Simulation summary

r²SCAN shifted to the HSE06 gap gives holmium beryllium arsenide (HoBe$_{3}$As$_{3}$) (space group R$\bar{3}$) an index of refraction at 589 nm for light polarized perpendicular to the c-axis of 4.07 and an index of refraction for c-polarized light (589 nm) of 4.73. r²SCAN+U gives Ca2NiTeO6 (space group P21/c) (at 300 K) a 3rd-order/2nd-order force ratio in percent for thermal displacements with classical statistics of 14, a 100 × τ$_{4ph}$⁻¹/τ$_{total}$⁻¹ for heat-carrying modes of 8 and a percentage of κ$_{lat}$ carried by phonon coherences of 8. DFT-r2SCAN gives LiHgPu2O8 (space group Cmmm) an n-type DOS effective mass of 2.7 m_e, a N$_{c}$ at room temperature of 1.1e+20 cm^-3, an energy separation to the next conduction band of the same spin of 0.51 eV, an energy of the opposite-spin conduction band minimum above the CBM of 0.65 eV, an effective mass of holes of 0.66 m_e and a hole DOS effective mass of 3.1 m_e. r²SCAN+rVV10 gives CH4LiO3P (space group P21/c) a calculated electronic band gap of a single layer of 6.35 eV and a calculated minimum direct band gap of the monolayer of 6.61 eV. DFT-r2SCAN predicts that Ca2Ni6GeC (space group R-3m) has an unsigned quadrupole coupling constant (QCC) of Ni of 2.06 MHz, a highest zero-field quadrupole resonance frequency of the Ni nuclei of 1.17 MHz, a main component V$_{zz}$ of the EFG tensor at Ge of -10.3 ×10²¹ V/m², a quadrupole asymmetry parameter for germanium of 0.00, an unsigned quadrupole coupling constant (QCC) of Ge of 48.8 MHz and a highest zero-field quadrupole resonance frequency of the Ge nuclei of 8.13 MHz. DFT-r2SCAN predicts that Y$_{4}$As$_{3}$Se (space group Pm$\bar{3}$m) has a V/N of 24 Å³/atom. DFT-HSE06 gives Sn4Se5 (space group I4/m) (on the lattice of Sn4S5) a calculated band gap of 0.0 eV. WC gives NaAgGa2Te4 (space group I-4) a wavenumber of the lowest-lying optical phonon at the Brillouin zone centre (negative if imaginary) of 22.00 cm⁻¹. DFT-r2SCAN predicts that neutral V$_{Ir}$ in Fe-Ir compound FeIr$_{3}$ (space group Pm$\bar{3}$m) (Ir-rich) has a ΔE$_{f}$ of 1.8 eV. BEEF-vdW gives tungsten bronze K$_{2}$LaNb$_{5}$O$_{15}$ (-2.4% biaxial strain in the (001) plane) a total energy per atom referenced to zero strain of 17.69 meV/atom and a mean in-plane normal stress in the tension-positive convention of -8.489 GPa. DFT-HSE06 gives Se$_{Sb}$ in příbramite (CuSbSe$_{2}$) (remark: further charges may be stable) an ε(1−/1+) − E$_{v}$ of 0.34 eV and an E$_{c}$ − ε(1−/1+) of 0.87 eV. DFT-r2SCAN predicts that Sc2Ir6C (space group Fm-3m) has a heat of formation of -0.7 eV per atom. DFT-r2SCAN gives strontium gallium hydride (SrGa$_{2}$H$_{2}$) (space group P$\bar{3}$m1) an elastic tensor component C$_{11}$ of 140 GPa, an elastic tensor component C$_{12}$ of 25.9 GPa, an elastic tensor component C$_{13}$ of 18.0 GPa, an elastic tensor component C$_{33}$ of 73.6 GPa, an elastic tensor component C$_{44}$ of 45.1 GPa and an elastic tensor component C$_{14}$ of -12.7 GPa. DFT-r2SCAN gives potassium bismuth mercury oxide (K$_{3}$BiHg$_{2}$O$_{6}$) (space group C2/m) a V/N of 17 Å³/atom. DFT-r2SCAN gives Ruddlesden-Popper SrSm$_{2}$Al$_{2}$O$_{7}$ an isochoric specific heat capacity (298 K) of 0.409 J/g·K. DFT-r2SCAN predicts that the Sr-Ni-Cu compound Sr$_{3}$Ni$_{4}$Cu$_{4}$ (space group I$\bar{4}$3m) has a Ni 3d PDOS per atom integrated over occupied states of 9.0, a centroid of the occupied Ni 3d PDOS (E$_{F}$ = 0) of -1.33 eV, a Cu 3d PDOS per atom integrated over occupied states of 9.8 and a centroid of the occupied Cu 3d PDOS (E$_{F}$ = 0) of -2.59 eV. r²SCAN+rVV10 gives the Sr-Ga-Bi compound Sr$_{2}$GaBi$_{4}$ (space group I4/mmm) a volume-specific absorption cross-section σ$_{abs}$/V of a small sphere in H₂O (400–700 nm) of 18 μm²/μm³ and a volume-specific absorption cross-section σ$_{abs}$/V of a small sphere in H₂O (700–1350 nm) of 2.9 μm²/μm³. r²SCAN+rVV10 predicts that α-Cs$_{3}$Sb$_{2}$Cl$_{9}$ (space group P$\bar{3}$m1) has a V/N of 32 Å³/atom. Experimentally, Cs3Sb2Cl9 (P321) has a volume of 33.68 Å³/atom (diffraction). r²SCAN+rVV10 gives Sn$_{4}$GeTe$_{5}$ (space group I4) a main component V$_{zz}$ of the EFG tensor at Sn of -1.40 ×10²¹ V/m², a quadrupole asymmetry parameter for tin of 0.55, a main component V$_{zz}$ of the EFG tensor at Ge of -3.27 ×10²¹ V/m², a quadrupole asymmetry parameter for germanium of 0.00, an unsigned quadrupole coupling constant (QCC) of Ge of 15.5 MHz and a highest zero-field quadrupole resonance frequency of the Ge nuclei of 2.58 MHz. r²SCAN+rVV10 gives francium technetium oxide (Fr$_{3}$TcO$_{4}$) (space group Pmn2$_{1}$) an electron band mass of 0.48 m_e. r²SCAN+rVV10 gives cubic CoO(100) covered by TaN(10$\bar{1}$0) (P$\bar{6}$m2) (remark: this method failed a lab check: work of separation) a work per unit area to separate the interface into two free surfaces of 2.87 J/m². r²SCAN+rVV10 predicts that F-43m AgI(110) on Fd-3m Si(111), fit 4 has a minimum distance across the interface d$_{min}$ of 2.38 Å. DFT-HSE06 predicts that La$_{3}$Bi$_{5}$O$_{8}$I$_{4}$Cl$_{4}$ (space group P4mm) has a calculated smallest direct gap of 2.65 eV. HSE06 + spin-orbit coupling gives hole carriers in tungsten molybdenum sulfide (WMoS$_{4}$) (space group Amm2) a maximum power factor divided by relaxation time at room temperature with a Seebeck coefficient magnitude of at least 100 μV/K of 3.6 ×10¹⁰ W/(m K² s), a maximum power factor divided by relaxation time at 600 K with a Seebeck coefficient magnitude of at least 100 μV/K of 10 ×10¹⁰ W/(m K² s) and a maximum power factor divided by relaxation time at 900 K with a Seebeck coefficient magnitude of at least 100 μV/K of 24 ×10¹⁰ W/(m K² s).